Calculated properties

SrBaAl2 in Amm2 by DFT (LDA) -> density of states within about 0.2 eV of the Fermi level 1.157 states/eV per atom, mean Fermi velocity 2.408 10⁵ m/s
Ru₃Ta₂Zr in P4/mmm, #123 by DFT-PBEsol -> density of states within about 0.2 eV of the Fermi level 0.846 states/eV per atom, Drude plasma energy (mean over directions) 4.868 eV, Drude plasma energy (in the basal plane) 4.801 eV, Drude plasma energy (along c) 4.999 eV, resistivity times mean free path, ρλ (mean over directions) 9.342 10⁻¹⁶ Ω m², resistivity times mean free path, ρλ (in the basal plane) 10.65 10⁻¹⁶ Ω m²
CuV₃ in Cmmm, #65, at 20 GPa by DFT-r2SCAN -> density of states within about 0.2 eV of the Fermi level 0.783 states/eV per atom, mean Fermi velocity 3.755 10⁵ m/s
Ti2Ni3Si4 in P-3m1 by OFR2 -> density of states within about 0.2 eV of the Fermi level 0.412 states/eV per atom
Ag₄Ni₅ in I4/mmm, #139, on the lattice of Pd5Ag4 by LAK -> density of states within about 0.2 eV of the Fermi level 0.676 states/eV per atom, spin polarisation near the Fermi level -56.53 %, largest spin moment on one atom 0.842 μB
GaCoY in P6̄2m, #189 by DFT-r2SCAN -> density of states within about 0.2 eV of the Fermi level 0.806 states/eV per atom
Cu₃LaAs₂ in P3̄m1, #164, on the lattice of LaCu3P2 by DFT-HSE06 -> density of states within about 0.2 eV of the Fermi level 0.048 states/eV per atom
Mo₄Ti₃Nb₂ in P3̄m1, #164 by DFT-PBEsol -> density of states within about 0.2 eV of the Fermi level 1.090 states/eV per atom
WZrHf₂N₄ in Pmm2, #25 by DFT (LDA) -> density of states within about 0.2 eV of the Fermi level 0.366 states/eV per atom
Pt₃V₅ in P4̄m2, #115 by DFT-HSE06 -> density of states within about 0.2 eV of the Fermi level 0.589 states/eV per atom
GaLuY₂N in P4/mmm, #123 by DFT-r2SCAN -> density of states within about 0.2 eV of the Fermi level 0.375 states/eV per atom, Drude plasma energy (mean over directions) 3.320 eV, Drude plasma energy (in the basal plane) 3.347 eV, Drude plasma energy (along c) 3.264 eV, resistivity times mean free path, ρλ (mean over directions) 21.82 10⁻¹⁶ Ω m², resistivity times mean free path, ρλ (in the basal plane) 21.48 10⁻¹⁶ Ω m²
TaRh2Ga in P4/mmm, (110) surface, 4.1 Å film by r²SCAN+SOC -> density of states within about 0.2 eV of the Fermi level 0.680 states/eV per atom
C15 Cr₂Nb in Fd3̄m, #227, at 1.5 GPa by rVV10 -> density of states within about 0.2 eV of the Fermi level 1.188 states/eV per atom
cupric oxide in P4₂/mmc, #131, +4.5% shear strain between [001] and [100] by DFT (LDA) -> density of states within about 0.2 eV of the Fermi level 0.550 states/eV per atom, mean Fermi velocity 3.020 10⁵ m/s
ZrRhAs in P4/nmm by DFT (LDA) -> density of states within about 0.2 eV of the Fermi level 0.784 states/eV per atom
ZnIr₂Ti₂ in P4/mbm, #127, on the lattice of Hf2Ir2Zn by DFT-r2SCAN -> density of states within about 0.2 eV of the Fermi level 0.712 states/eV per atom
Be₂Ge in Fm3̄m, #225 by DFT-PBEsol -> density of states within about 0.2 eV of the Fermi level 0.097 states/eV per atom
CoPtPdNi in I-4m2, (100) surface, 7.5 Å film by vdW-DF-cx -> density of states within about 0.2 eV of the Fermi level 1.512 states/eV per atom, spin polarisation near the Fermi level -67.93 %, largest spin moment on one atom 2.020 μB
Cu₄Zn₅ in I4/mmm, #139, on the lattice of Au5Cu4 by SG4 -> density of states within about 0.2 eV of the Fermi level 0.253 states/eV per atom
TaMgO₃ in Cmcm, #63 by DFT-HSE06 -> density of states within about 0.2 eV of the Fermi level 0.092 states/eV per atom
PtHfZr in P4/nmm, #129, on the lattice of ZrTiPt by MS2 (remark: doubtful) -> density of states within about 0.2 eV of the Fermi level 0.487 states/eV per atom
IrMoWTi in F4̄3m, #216 by DFT-PBEsol -> density of states within about 0.2 eV of the Fermi level 0.741 states/eV per atom, mean Fermi velocity 3.653 10⁵ m/s, shear modulus (Hill average) 122.0 GPa, Young's modulus (Hill average) 319.2 GPa, elastic constant C11 440.4 GPa, elastic constant C12 196.0 GPa
W₂ZrTa₃ in P4/mmm, #123, on the lattice of Ta3NbW2 by DFT-PBEsol -> density of states within about 0.2 eV of the Fermi level 0.939 states/eV per atom
AuPt₅ in Cmmm, #65 by BLYP -> density of states within about 0.2 eV of the Fermi level 1.567 states/eV per atom
Nb₂W₂Ta in I4/mmm, #139 by r²SCAN+SOC -> density of states within about 0.2 eV of the Fermi level 0.842 states/eV per atom
AlB2-type chromium diboride, +3% biaxial strain in the (0001) plane by BEEF-vdW -> density of states within about 0.2 eV of the Fermi level 0.748 states/eV per atom, mean Fermi velocity 2.716 10⁵ m/s, spin polarisation near the Fermi level 57.36 %, largest spin moment on one atom 1.653 μB [measured: unstrained CrB2 (hexagonal C32 (AlB2-type), P6/mmm): ordered moment = 0.5 μB (single crystal, for Cr, neutron scattering)]
CoFeMoGe in F4̄3m, #216 by DFT-PBEsol -> density of states within about 0.2 eV of the Fermi level 0.788 states/eV per atom, mean Fermi velocity 2.517 10⁵ m/s, spin polarisation near the Fermi level 38.40 %, shear modulus (Hill average) 65.57 GPa, Young's modulus (Hill average) 180.4 GPa, elastic constant C11 288.3 GPa
Ti2Pt2NiCuAl2 in P-4m2, -3% uniaxial strain along [001], other dimensions held by DFT-PBEsol -> density of states within about 0.2 eV of the Fermi level 0.625 states/eV per atom, energy relative to the unstrained cell 8.214 meV/atom, uniaxial stress, positive in tension -6.497 GPa
Sn₂CuPd₂Au in P3m1, #156, +1% uniaxial strain along [1-100], other dimensions held by DFT-PBEsol -> density of states within about 0.2 eV of the Fermi level 0.326 states/eV per atom, energy relative to the unstrained cell 0.966 meV/atom, uniaxial stress, positive in tension 1.808 GPa
ZnCo₂V in P4/mmm, #123, +4.5% shear strain between [110] and [001] by OFR2 -> density of states within about 0.2 eV of the Fermi level 1.060 states/eV per atom, mean Fermi velocity 1.785 10⁵ m/s, energy relative to the unstrained cell 6.714 meV/atom, shear stress 4.253 GPa
RuNb₂Ta₂ in I4/mmm, #139 by BLYP -> density of states within about 0.2 eV of the Fermi level 0.694 states/eV per atom
Zn₅Cu₄Rh in P4/mmm, #123 by rev-vdW-DF2 -> density of states within about 0.2 eV of the Fermi level 0.273 states/eV per atom